Computed values

compound, symmetry, case, method, remark, result, lab value
TiTaSb, I4/mmm, under +1.8% shear between [001] and [110], r2SCAN, -, computed VBM–CBM gap 0.00 eV, -
ScSb₃S₆, P2₁/m, -, r2SCAN+rVV10, -, ΔE_hull 50 meV per atom; cohesive energy 3.85 eV atom⁻¹; crystallographic density D_x 4.28 g cm⁻³; ΔE_f with SOC -0.736 eV atom⁻¹, -
alpha-aluminum(III) oxide, R-3c, defect pair of La incorporated on the Al sublattice and Ca incorporated on the Al sublattice (La_Al–Ca_Al), HSE06, -, total magnetization for charge state q = 0 1 Bohr magnetons; total magnetization for charge state q = -1 0 Bohr magnetons, -
Co₂AlGe, Fm-3m, -, PBEsol+DMFT, -, long-time d-shell moment in the paramagnet (maximum over sites) 0.333 Bohr magnetons; instantaneous d-shell moment (maximum over sites) 1.340 Bohr magnetons, -
TiIrSi, Pnma, (101) face, r2SCAN, -, γ_surf 2.36 J m-2, -
hafnium zirconate, Pc, "Ga incorporated on the Hf sublattice (Ga_Hf), alloy with ordered site occupancy", HSE06, some electrons of Ga_Hf(-3) may be the host's own; the host may rearrange around Ga_Hf(-3), (-3/-1) level relative to the valence band maximum 5.30 eV; (-3/-1) level's depth below the conduction band minimum 0.28 eV, -
"a-HfAlOxNy (Hf:Al = 58:42, O:N = 93:7)", -, -, r2SCAN+rVV10, a learned potential made the glass, mass density ρ_m 7.42 g cm⁻³, -
"fcc Pt(100)/α-B₆O(10-11) interface, fit 2", -, -, r2SCAN+rVV10 with HSE06 band edges, this method failed a lab check: a barrier's change between two metals on one substrate, Schottky barrier Φ_n 2.06 eV; Schottky barrier Φ_p 0.749 eV, -
Ag₈In₂Sn, C2/m, -, r2SCAN, -, volume-normalized absorption cross section of a small nanosphere in water (400–700 nm) 16 μm²/μm³; volume-normalized absorption cross section of a small nanosphere in water (700–1350 nm) 2.7 μm²/μm³, -
SrIrZn₃, C2/m, -, r2SCAN, -, shortest Ir–Zn distance 2.51 Å; minimum Zn–Zn interatomic distance 2.53 Å; shortest Sr–Zn distance 3.21 Å, -
stannite copper cadmium germanium sulfide, -, -, HSE06, -, computed VBM–CBM gap 1.60 eV, "Cu2CdGeS4 (Pmn21): band gap = 2.04 eV (powder, external quantum efficiency edge)"
LaNiIrO₆, P312, -, HSE06, -, high-frequency dielectric constant ε_∞ 6.79; RI 2.61; optical birefringence 0.522; optical reflectivity at photon energies below E_g 0.198; α_el 18.4 Å³ per formula unit, -
Cu₅Al₃, P3m1, -, PET-OMat-S (machine-learned potential), -, formation energy per atom -0.03 eV atom⁻¹, -
Tl₃FeCl₅, I422, -, r2SCAN+U+rVV10, -, principal component of the electric field gradient at the iron site 19.7 ×10²¹ V/m²; asymmetry parameter η of the Fe EFG tensor 0.20, -
Mn₂V₃O₈, P4₃32, -, r2SCAN+U, -, volume per atom 11.7 Å³/atom, -
Hg₃SSe₂, P3m1, P = 8 GPa, LDA, -, volume per atom 24.2 Å³/atom, -
MgZn₂Cl₆, C2/m, "biaxial ε_∥ = -2.25%, (001) plane", r2SCAN, doubtful, electron effective mass 0.46 m_0, -
Pd₆InO₈, Fm-3m, -, r2SCAN, -, elastic stiffness C11 207 GPa; elastic stiffness C12 139 GPa; elastic stiffness C44 40.0 GPa, -
Au₄Zn₂Al, I4/mmm, -, revTPSS, -, electronic DOS in a window of about ±0.2 eV centered on the Fermi energy 0.292 states/eV per atom, -
Ag₆AuGa, P4/mmm, -, r2SCAN, -, bulk elastic modulus 107 GPa, -
CaMn2As2, P-3m1, start: HSE06, spin-polarised G0W0@HSE06, -, height of the lowest empty d state above the conduction band bottom from one-shot GW on top of HSE06 0.00 eV, -
TiTa₂Ge₆, C222, +0.8% [001] uniaxial strain, PBEsol, -, electronic DOS in a window of about ±0.2 eV centered on the Fermi energy 0.273 states/eV per atom; σ_uniaxial (tensile > 0) 2.862 GPa, -
Hf₃Ni₂Si₃, Cmcm, -, r2SCAN, -, "lightness (L*) 75; colour parameter a* -1; b* (CIELAB color) 3; CIE 1976 a,b chroma 3", -
KRbTe, F-43m, -, r2SCAN+rVV10, -, formation energy per atom -1.19 eV atom⁻¹, -